Calculated properties

In the lab, CuAlCl4 (P-42c) shows an optical gap of 4.3 eV (powder, diffuse reflectance edge). Calculations on CuAlCl₄ (I4̄) with HSE06 yield a calculated band gap of 4.64 eV.
Calculations on InTlAl3Sb5 (Imm2) with HSE06 yield a calculated band gap of 0.86 eV.
Calculations on TaHf₂W₃ (P4/mmm) with r2SCAN yield a calculated band gap of 0.00 eV.
Calculations on Ca7CrN6 (Pbcn) with r2SCAN yield a calculated band gap of 0.67 eV.
With r2SCAN, we obtain for La2NiAuZn (P21/m) a calculated band gap of 0.00 eV.
With r2SCAN+rVV10, we obtain for K2SmYS4 (P2/m) (remark: 4f levels left out) a calculated band gap of 2.59 eV.
With SOGGA, we obtain for Hg₄Zn₂S₃Te₃ (P3m1) (at a pressure of 4.5 GPa) a calculated band gap of 0.00 eV.
Calculations on C12H22Au2Cl6F4P2 (C2/m) with r2SCAN+rVV10 yield a calculated band gap of 3.97 eV.
With PBEsol, we obtain for Sb₄MnSe₈ (R3̄m) (using the Ti₄MnSe₈ cell parameters) a calculated band gap of 0.00 eV.
As measured, unstrained YNbO4 (monoclinic fergusonite, C2/c) has a band gap of 4.55 eV (powder, UV-vis diffuse reflectance). Calculations on fergusonite YNbO₄ (-2.25% biaxial (010) strain at constant perpendicular cell length) with HSE06 yield a calculated band gap of 5.25 eV.
With HSE06, we obtain for CsPuGeS₄ (P1̄) a calculated band gap of 2.90 eV.
Calculations on NaBiSe₂ (R3̄m) with HSE06 yield a calculated band gap of 1.68 eV.
Calculations on MoW6Al (R-3m) with HSE06 yield a calculated band gap of 0.00 eV.
Calculations on RbCaTiF₆ (Imma) with HSE06 yield a calculated band gap of 3.29 eV.
With TASK, we obtain for C₁₆H₁₀HgN₄O₂ (P1̄) a calculated band gap of 2.39 eV.
With HSE06, we obtain for K₂Zr(IO₃)₆ (R3̄) a calculated band gap of 4.74 eV.
With HSE06, we obtain for Mg₂CrSbO₆ (P2₁/m) a calculated band gap of 3.63 eV.
Calculations on Bi₄In₈Ga₄O₂₁ (Cm) with r2SCAN yield a calculated band gap of 0.00 eV.
Calculations on Ca2MoO4 (Pbca) with HSE06 yield a calculated band gap of 1.73 eV.
In the lab, unstrained CuGaTe2 (I-42d) shows a band gap of 1.24 eV (at about 300 K). With r2SCAN+D3(BJ), we obtain for CuGaTe2 (Pm) (+1.6% biaxial strain in the (001) plane, other dimensions held) a calculated band gap of 0.21 eV.
With LDA, we obtain for ordered AlP₀.₂Sb₀.₈ (R3m) a calculated band gap of 0.29 eV.
Calculations on the (010) surface of ScPd₆Ga₂ (C2/m) (thickness t = 6.7 Å) with HSE06 yield a calculated band gap of 0.00 eV.
Calculations on ZrTaV₂Ge₂ (P4mm) with HSE06 yield a calculated band gap of 0.00 eV.
Calculations on Fe₅(PO₄)₂(P₂O₇)₂ (P2₁) with HSE06 yield a calculated band gap of 1.04 eV.